compound  space group  system  observed  theory  result
Au4Si  C2221, #20  -  -  r2SCAN  states at the Fermi level per eV per atom of its element (Au 5d) 0.030; states at the Fermi level per eV per atom of its element (Si 3p) 0.13
Hf10Tl2Ga3C6(0001) surface  P-6m2, #187  -  -  r2SCAN  surface energy 0.70 J/m2
ordered Ta0.625Nb0.375W  Cmm2, #35  hafnium on the tantalum site (HfTa) (site 5 of 5), 6.67% Hf-doped  -  PBEsol  density of states within about 0.4 eV of the Fermi level 0.778 states/eV per atom
Pn-3m Ag2O (100)/P4/nmm BaZrN2 (001) interface  -  -  -  r2SCAN+rVV10  shortest distance across 2.10 Å; interface dipole 2.73 eV
C3H8AgN5S3  C2/c  -  -  r2SCAN+rVV10  energy above hull 57 meV/atom; cohesive energy 4.09 eV/atom; density 2.24 g/cm³
CuZnP  R3m, #160  -  -  r2SCAN  mean Bader basin volume (Cu) 14.2 Å³; mean Bader basin volume (Zn) 13.2 Å³; mean Bader basin volume (P) 20.7 Å³
BaSr6Mg2  C2/m, #12  -  -  r2SCAN  computed band gap 0.00 eV
CaNdAlO4  Cmmm  -  -  HSE06  volume 11.7 Å³/atom
BaMnSnS4  Fdd2  -  volume 26.95 Å³/atom (diffraction)  r2SCAN+rVV10  volume 27.0 Å³/atom
Cu4AuSi  Imma, #74  -  -  r2SCAN  energy of formation 0.01 eV/atom
Zn2InTaN4  Pmn21  electrons  -  r2SCAN + SOC  Seebeck coefficient at 900 K (doping 1e+18 per cm³) -560 μV/K; Seebeck coefficient at 900 K (doping 1e+19 per cm³) -363 μV/K; Seebeck coefficient at 900 K (doping 1e+20 per cm³) -177 μV/K
AgPtF5  C2/c, #15  -  -  r2SCAN  nearest neighbours (Pt–F) 1.94 Å; nearest neighbours (Ag–F) 2.49 Å
Cu2GeTe2Se  Cmc21, #36  -  -  r2SCAN+rVV10  mean Bader charge (Cu) 0.26 e; mean Bader charge (Ge) 0.62 e; mean Bader charge (Te) -0.28 e; mean Bader charge (Se) -0.56 e
Dy2Se3  Pnma, #62  -  -  the study of doping limits (r2SCAN, against HSE06's band edges)  n-type doping limit below the conduction-band bottom -1.219 eV; p-type doping limit above the valence-band top -0.15 eV
SrAu4In2Al  R-3m, #166  -  -  r2SCAN  nearest neighbours (Au–In) 2.71 Å; nearest neighbours (Au–Al) 2.73 Å; nearest neighbours (Sr–Au) 3.35 Å
tungstenite (WS2)  P63/mmc, #194  -  formation enthalpy -259.4 kJ/mol (hexagonal, 298 K)  optB86b-vdW  energy of formation -0.89 eV/atom
BaCd(SeO4)2  R-3, #148  -  -  r2SCAN  energy above hull 21 meV/atom; cohesive energy 3.99 eV/atom; density 5.05 g/cm³
CsPaOSe2  P21/m, #11  -  -  r2SCAN+rVV10  mean electron mass 43.00 m_e
Mg4NiBi2  I4/mcm  -  -  r2SCAN  states at the Fermi level per eV per atom of its element (Ni 3d) 0.37; states at the Fermi level per eV per atom of its element (Bi 6s) 0.012; states at the Fermi level per eV per atom of its element (Bi 6p) 0.90
In3GaSbAs3  Amm2, #38  +1.2% biaxial strain parallel to (100)  -  SevenNet-0 (machine-learned potential)  volume 30.1 Å³/atom
Ba3(BO3)(PO4)  P63mc, #186  holes in the valence band  -  HSE06 + SOC  Seebeck coefficient at 600 K (doping 1e+18 per cm³) 688 μV/K; Seebeck coefficient at 600 K (doping 1e+19 per cm³) 490 μV/K; Seebeck coefficient at 600 K (doping 1e+20 per cm³) 292 μV/K; Seebeck coefficient at 600 K (doping 1e+21 per cm³) 101 μV/K
Ca2IrAg  P4/mmm, #123  -  -  r2SCAN  interband ε2 (3 eV) 4.9; interband ε2 (5 eV) 5.7
TiRhCuZn  I-4m2, #119  -  -  r2SCAN  reflectance (450 nm) 53 %; reflectance (550 nm) 53 %; reflectance (633 nm) 56 %; reflectance (650 nm) 56 %
V4O3F9  P1, #1  -  -  r2SCAN + SOC  spin magnetisation 0.29 T